DFT results

Formula; Space group; Case; expt.; Method; Result
SnGeSeTe; Pm; sheet, layer number N = 1; -; rev-vdW-DF2; energy of cleavage 0.40 J/m2
barium sulfate (BaSO4); Imma; -; BaSO4 (Pnma): volume 14.45 Å³/atom (diffraction); HSE06; V/N 15.9 Å3/atom
Ca7La2Os; P21/m; -; -; r²SCAN; formation energy per atom -0.03 eV per atom
GdPdSn; Pnma; -; -; r²SCAN; "density 9.42 g cm⁻³; decomposition energy ΔEd (compound minus competing phases) -93 meV atom⁻¹; E_coh per atom 4.73 eV per atom; N(EF) 0.50 per eV per atom"